DFT results

Q: What does r2SCAN give for Cs6RaCl8 (Fm-3m)?
A: The r2SCAN-calculated gap in the absence of spin-orbit effects is 5.60 eV.

Q: What does r2SCAN+rVV10 give for KInHfTe3 (P21/m)?
A: The mean Bader effective charge QB of K is 0.79 e, the mean Bader effective charge QB of In is 0.49 e, the mean Bader effective charge QB of Hf is 1.84 e and the mean Bader effective charge QB of Te is -1.04 e.

Task: estimate the r2SCAN result for Sr3Au4Ga2 (C2/m).
Answer: V/N 24.6 Å³/atom

Q: What does r2SCAN give for LaHf2Rh2 (I4/mmm)?
A: The bulk modulus B is 114 GPa.

Task: estimate the HSE06 result for monoclinic wolframite-type copper(II) tungstate(100) (P2/c) (a half layer of Cu termination above O, from the bulk band edges).
Answer: surface ionization potential (IP) 7.82 eV

Task: estimate the PET-OMat-S (machine-learned potential) result for barium at the calcium position (4-fold site) in Ca4PdN2 (Cmcm) (1 in every 16 substituted).
Answer: energy of substitution 0.81 eV

Q: What does r2SCAN give for YPtAl(100) (Pnma) (Y termination above Al)?
A: The work function Φ is 2.77 eV.

Task: estimate the r2SCAN result for CuSeO4·H2O (P-1) (absolute temperature 300 K).
Answer: median speed of the phonons responsible for heat conduction along the easiest heat-flow direction 2.0 km s⁻¹ and median relaxation time τ of the heat carriers in the direction of maximum thermal conductivity 6.3 ps

Q: What does PBEsol give for ferroelectric orthorhombic zirconium oxide?
A: The calculated minimum direct band gap is 3.956 eV.
When ZrO2 (monoclinic, P21/c) is measured, the smallest direct gap is 5.3 eV (electron energy loss spectroscopy).

Task: estimate the r2SCAN+rVV10 shifted to the HSE06 gap result for (NH4)2Cu(PO3F)2·2H2O (C2/m).
Answer: refractive index n (λ → ∞) 1.51, high-frequency dielectric constant ε∞ 2.28, refractive index at a wavelength of 589 nm 1.52, double refraction at long wavelengths 0.053, birefringence (λ = 589 nm) 0.057 and Abbe coefficient 78

Task: estimate the r2SCAN+rVV10 with HSE06 band edges result for F-43m ZnSe(110) on Pmc21 AlGaN2(100) [wurtzite (11-20)].
Answer: VBO (ZnSe relative to AlGaN2) 0.677 eV and CBO (ZnSe relative to AlGaN2) -1.37 eV

Q: What does r2SCAN+U give for LiNbO3-type nickel titanium oxide (absolute temperature 600 K)?
A: The ω at 50% κph accumulation (100 nm grains) is 117 1/cm and the ω at 90% κph accumulation (100 nm grains) is 266 1/cm.

Task: estimate the r2SCAN result for Ba2AuZn7 (P-4m2).
Answer: Fermi-level DOS including spin-orbit effects 0.61 per eV per atom

Task: estimate the PBEsol result for tellurium(IV) oxide (C2) ((100) in-plane biaxial strain of -1.5%) (remark: doubtful: it relaxed to a cell whose proportions differ from the given one's by over 8%; without LO-TO splitting).
Answer: highest-frequency Γ mode without LO–TO splitting 724 1/cm
In the lab, TeO2 (P41212) shows a highest zone-centre phonon of 786 cm⁻¹ (at 85 K, by Raman scattering, on a single crystal).

Task: estimate the r2SCAN result for Ta2Nb2WRe3(110) (Pn-3m).
Answer: surface energy 3.24 J m⁻²

Q: What does r2SCAN give for Ca2RhCuGa (Imm2)?
A: The number of electrons in occupied 4d states per Rh atom is 8.7, the DOS-weighted average of E − EF over occupied Rh 4d states is -2.18 eV, the number of electrons in occupied 3d states per Cu atom is 9.8, the DOS-weighted average of E − EF over occupied Cu 3d states is -3.18 eV, the number of electrons in occupied 4s states per Ga atom is 1.5 and the DOS-weighted average of E − EF over occupied Ga 4s states is -6.49 eV.

Task: estimate the DD-RSH-CAM result for zirconium(IV) molybdate (P-3m1) (+2% uniaxial strain parallel to [1-100]).
Answer: calculated VBM–CBM gap 6.14 eV

Task: estimate the r2SCAN result for Mg2NbN3 (C2/c).
Answer: mass density 4.14 g cm⁻³, formation energy ΔEcp relative to the most competing phases -165 meV per atom and atomisation energy per atom 5.28 eV per atom

Q: What does PBEsol give for Ga4SbAs3 (Cm)?
A: The V/N is 24.1 Å³/atom.

Q: What does HSE06 give for ScAgGa2 (P4/mmm)?
A: The calculated VBM–CBM gap is 0.00 eV.

Q: What does LDA give for Ni2CuGa (P4/mmm) (on the lattice of Ni2CuSn)?
A: The calculated VBM–CBM gap is 0.00 eV.

Task: estimate the r2SCAN + spin-orbit coupling result for p-type carriers in Cd3ZnS4 (P-43m).
Answer: 300 K Seebeck coefficient when doped to 1e+18 carriers per cubic centimeter 610 μV/K, 300 K Seebeck coefficient when doped to 1e+19 carriers per cubic centimeter 413 μV/K, 300 K Seebeck coefficient when doped to 1e+20 carriers per cubic centimeter 226 μV/K and 300 K Seebeck coefficient when doped to 1e+21 carriers per cubic centimeter 76 μV/K

Task: estimate the r2SCAN+rVV10 result for Cs2NbCl6 (I4/mmm).
Answer: magnetic moment per atom 0.00 μB per atom

Q: What does r2SCAN give for Ni6Rh2Pt (C2/m)?
A: The V/N is 12.0 Å³/atom.